DFT results

Formula; Symmetry; System; Method; Remark; Result; experimental value
H₆MgSr₂; P3̄m1; -; r²SCAN; -; "elastic modulus c11 100 GPa; elastic modulus c12 14.7 GPa; elastic modulus c13 24.5 GPa; elastic modulus c33 93.4 GPa; elastic modulus c44 40.7 GPa; elastic modulus c14 -8.2 GPa"; -
GeTi₂; P6̄2m; -; r²SCAN; -; "average Ti Bader charge 1.02 e; average Ge Bader charge -2.05 e"; -
Se₄SiZn₂; Fd3̄m; in the unit cell of Ni₂SiSe₄; GGA-PBEsol; -; "Voigt–Reuss–Hill shear modulus 23.01 GPa; Hill-averaged Young's modulus 65.05 GPa; C11 136.8 GPa; C12 120.0 GPa; C44 43.85 GPa; ν (Hill average) 0.414"; -
Cl₄CoPd; C2/c; -; r2SCAN+U+rVV10; -; cell volume per atom 22.3 A^3/atom; -
Se₈Zr₅; C2/m; -; r²SCAN; -; magnetic moment per atom 0.00 μ_B/atom; -
gallium phosphate; I4₁/a; pressurized to 6 GPa; GGA-PBEsol; -; calculated lowest direct bandgap 4.209 eV; GaPO4 (P3121) at ambient pressure: band gap = 7.1 eV
Cu₂Si₂Th; I4/mmm; -; PBEsol + SOC; -; "a-axis plasma energy 3.9 eV; c-axis plasma frequency 3.0 eV"; -
SrCd2P2; P-3m1; -; TPSS; -; calculated bandgap energy 0.89 eV; band gap = 1.29 eV (a direct gap, at 298 K, by photoluminescence, on a powder)
ClF₃Sr₂; P3̄m1; -; r²SCAN; -; cell volume per atom 17.5 A^3/atom; -
amorphous Hf54Si24Ta22 oxide; -; -; r2SCAN+rVV10; a learned potential made the glass; "density ρ 7.087 g cm⁻³; elastic modulus 107.505 GPa; mean coordination of the cations 5.562; mean bond distance 1.982 angstrom; energy of formation -3.346 eV/atom"; -
Li₈NpS₆; R3̄; -; r²SCAN; -; "magnitude of the spin contribution to the neptunium magnetic moment in the presence of SOC 2.78 μ_B; total spin magnetic moment with spin-orbit coupling 2.87 μB per formula unit"; -
GST124; R3m; calculated at 300 K; r2SCAN+rVV10; -; "lattice thermal conductivity along the a axis 1.8 W/mK; b-axis lattice thermal conductivity 1.8 W/mK; κ_L along c 0.50 W/mK"; GeSb2Te4 (alloy, R-3m): thermal conductivity = 1.4 W/(m K) (in the basal plane, 300 K, less the electrons' part, total conductivity less Wiedemann-Franz electronic part), thermal conductivity = 0.4 W/(m K) (along c, 300 K, less the electrons' part, total conductivity less Wiedemann-Franz electronic part)
Cd₃HgSe₈Sn₄; R3m; -; r2SCAN+D3(BJ); -; E_form -0.35 eV/atom; -
CaPd3Al5; Cmcm; -; r²SCAN; -; "nearest-neighbour bond length d(Pd–Al) 2.46 angstrom; nearest-neighbour bond length d(Ca–Pd) 3.34 angstrom"; -
CsNH2SO3; P21/c; (001) surface, ending in half a plane of H over HO, from the bulk band edges; HSE; -; VBM depth below vacuum 7.02 eV; -
Ca₂PI(101̄4) grown on IrSb₃(110); -; -; r2SCAN+rVV10; -; d_min (film–substrate) 2.24 angstrom; -